At the r2SCAN level, Ca3Al2Te2O12 (space group P1) shows a volume per atom of 11 Å^3/atom. According to r2SCAN, OsS2 (osmium(IV) sulfide) (space group P4_2/mnm, tetragonal) has a volume per atom of 17 Å^3/atom. In the lab, OsS2 (Pa-3) shows a volume of 14.79 Å³/atom (diffraction).